Calculated properties

We ran DFT-PBEsol on As3 B1 Ga4 Sb2 (space group R3m, No. 160) and found that its lowest optical phonon at the zone centre (negative if imaginary) is 35.76 cm⁻¹. We ran DFT (r2SCAN) on Cu1 In4 Pd1 (space group I422, No. 97) and found that its interband ε2 (0.5 eV) is 109, its interband ε2 (0.75 eV) is 56, its interband ε2 (1 eV) is 30, its interband ε2 (1.25 eV) is 19, its interband ε2 (1.5 eV) is 17 and its interband ε2 (2 eV) is 19. We ran r²SCAN+rVV10 on F8 S1 Si1 (space group P1, No. 1) and found that its theoretical least direct gap is 5.48 eV. We ran rigid-ion Morse (force field) on Mg2ZrTi3O10 (space group Cm) and found that its transverse speed of sound in a polycrystal is 4.375 km/s and its elastic Debye temperature is 632.5 K. We ran r²SCAN+rVV10 on Sr2FeIr (space group R3m) and found that its states at Fermi level with spin-orbit coupling is 0.57 per eV per atom. When Cl6 Li2 Mo1 (space group R3̄, No. 148) is calculated with r²SCAN+U+rVV10, the other spins edge below the valence band top is 0.69 eV and the other spins edge above the conduction band bottom is 1.30 eV. Experiment gives ZnS0.5Te0.5 (alloy) a band gap of 2.36 eV. We ran an optimally tuned hybrid with spin-orbit coupling on Zn2TeS (space group I-42d) and found that its theoretical band gap is 2.86 eV. When La2Sn2O7 (Fd-3m) is measured, the formation enthalpy is -3091 kJ/mol (drop solution calorimetry with the oxides' enthalpies). We ran r²SCAN+rVV10 on La₂Sn₂O₇ pyrochlore and found that its formation energy is -2.88 eV/atom. We ran r²SCAN+rVV10 on RbBeInCl4 (space group P21/m) and found that its mean electron effective mass is 2.10 m_e. We ran DFT (r2SCAN) on Ba3 Mo1 O6 (space group R3̄, No. 148) and found that its volume is 18.4 Å³/atom. When substitutional Pt on the Ti site at the C49-TiSi₂(010)/Si₀.₅Ge₀.₅(001) interface (1.62×10¹⁴ per cm²) is calculated with hybrid DFT (HSE06) (remark: another sort of site lies lower; an idealized interface; the same calculation in r2SCAN failed its lab check), the segregation energy (from the interior of C49-TiSi2) is -2.16 eV and the shift of the electron barrier (doped less clean) is 0.22 eV. When O9 Si3 Sr1 Ti1 (space group P6̄c2, No. 188) is calculated with hybrid DFT (HSE06), the theoretical least direct gap is 5.07 eV and the theoretical band gap with spin-orbit coupling is 5.02 eV. When Ag2 Cl8 K1 U1 (space group P1̄, No. 2) is calculated with r²SCAN+U, the effective density of valence states at 300 K is 2.8e+20 per cm³, the distance to the next valence band of its spin is 0.49 eV and the distance to the valence top of the other spin is 0.02 eV. When As1 Ga1 S4 (space group I4̄, No. 82) is calculated with hybrid DFT (HSE06), the theoretical smallest direct gap is 3.340 eV, the shear modulus (Hill average) is 14.47 GPa, the Young's modulus (Hill average) is 35.17 GPa, the elastic constant C11 is 38.26 GPa, the elastic constant C12 is 0.19 GPa and the elastic constant C13 is 20.34 GPa. When ReOs7 (space group P-6m2) is calculated with DFT (LDA), the density of states within about 0.4 eV of the Fermi level is 0.548 states/eV per atom and the energy of mixing from Re and Os in the P63/mmc structure is -42.77 meV/atom. When Be4 P2 S1 (space group P4₂/nmc, No. 137) is calculated with diffusion Monte Carlo on cohesion (with LDA's fixed nodes), the cohesive energy by diffusion Monte Carlo is 3.89 eV per atom. We ran DFT (r2SCAN) on Ag3 Mg1 Sr3 (space group C2/m, No. 12) and found that its theoretical band gap is 0.00 eV. When Ag4 Se5 Sn2 (space group R3̄m, No. 166) is calculated with r²SCAN+rVV10, the interband ε2 (0.5 eV) is 32, the interband ε2 (0.75 eV) is 22, the interband ε2 (1 eV) is 10, the interband ε2 (1.25 eV) is 5.7, the interband ε2 (1.5 eV) is 5.3 and the interband ε2 (2 eV) is 9.0. When Al1 Br4 Cu1 (space group P4̄2c, No. 112) is calculated with r²SCAN+rVV10, the rms displacement along one axis at 298 K (Cu) is 0.182 Å, the rms displacement along one axis at 298 K (Al) is 0.139 Å and the rms displacement along one axis at 298 K (Br) is 0.161 Å. We ran LDA (VWN) on Pd3 Si2 Zr1 (space group P6/mmm, No. 191) and found that its theoretical band gap is 0.00 eV. When B2 In1 Lu1 O6 (space group R3̄, No. 148) is calculated with hybrid DFT (HSE06), the theoretical band gap is 5.69 eV. We ran DFT (r2SCAN) on Ca2In5Ga (space group I4/mmm) and found that its mean Bader charge (Ca) is 1.29 e, its mean Bader charge (In) is -0.41 e and its mean Bader charge (Ga) is -0.54 e. We ran r²SCAN+D3(BJ) on Po1 S2 (space group P1̄, No. 2) and found that its volume is 27.0 Å³/atom. We ran r²SCAN+U+rVV10 on NaSn2VBr8 (space group P2/m) and found that its energy above hull is 67 meV/atom, its density is 4.30 g/cm³ and its formation energy with spin-orbit coupling is -1.000 eV/atom. When VNiPt (space group Pmmn) is calculated with DFT (r2SCAN), the volume is 12.9 Å³/atom. When Br5 Ca3 Cl1 (space group Cmmm, No. 65) is calculated with r²SCAN + SOC, the valence spin splitting is 0.00 meV, the valence spin splitting coefficient α is 0.00 eV Å, the conduction spin splitting is 0.00 meV and the conduction spin splitting coefficient α is 0.00 eV Å. We ran r²SCAN + SOC on Cu2 Hg1 Se2 Sn1 Te2 (space group C2, No. 5) (remark: The undoped crystal's own electrons and holes change the coefficient by 10 μV/K or more up to 10¹⁹ per cm³ at 300 K, up to 10²⁰ at 600 K and up to 10²⁰ at 900 K, and the second set's often at heavier doping and lower temperature too. Those values, of which some even have their sign reversed, hang on the overlap, and on giving electrons and holes the same relaxation time. r2SCAN can close a real gap. HSE06 gives these bands a gap of 0.27 eV) and found that its undoped Seebeck coefficient (300 K) is -67 μV/K, its undoped Seebeck coefficient (600 K) is -69 μV/K and its undoped Seebeck coefficient (900 K) is -61 μV/K. We ran PET-OMAD-S+D3(BJ) (machine-learned potential) on Al2 Ga1 In1 Sb4 (space group I4̄, No. 82) and found that its shear modulus (Hill average) is 26.12 GPa, its Young's modulus (Hill average) is 67.29 GPa, its highest zone-centre vibration of the computed cell is 332.5 cm⁻¹, its energy of mixing from InAl3Sb4 and InGa3Sb4 in the I-42m structure is 2.596 meV/atom, its Poisson's ratio (Hill average) is 0.288 and its Vickers hardness (empirical estimate) is 3.944 GPa. When Au1 F1 O2 (space group C222₁, No. 20) is calculated with r²SCAN+rVV10, the shear modulus is 15.2 GPa, the Young's modulus is 41.0 GPa, the Poisson ratio is 0.35, the density is 7.65 g/cm³, the hydrostatic bulk modulus is 38.3 GPa and the universal anisotropy index is 7.8. We ran DFT (r2SCAN) on NbCoRhPt (space group Pmmm) and found that its nearest neighbours (Co–Pt) is 2.69 Å and its nearest neighbours (Nb–Rh) is 2.69 Å. We ran DFT (r2SCAN) on Al4 Ba1 Sr1 (space group Imm2, No. 44) and found that its electrons per atom (filled shells, Ba 5p) is 5.9, its band centre from the Fermi level (filled shells, Ba 5p) is -13.93 eV, its electrons per atom (filled shells, Al 3p) is 2.6 and its band centre from the Fermi level (filled shells, Al 3p) is -2.43 eV. We ran DFT (r2SCAN) on As4 Ca2 Ir1 Rh3 (space group P4̄m2, No. 115) and found that its states at the Fermi level per eV per atom of its element (Ca 3d) is 0.26, its states at the Fermi level per eV per atom of its element (Rh 4d) is 0.50, its states at the Fermi level per eV per atom of its element (Ir 5d) is 0.54, its states at the Fermi level per eV per atom of its element (As 4s) is 0.055 and its states at the Fermi level per eV per atom of its element (As 4p) is 0.30.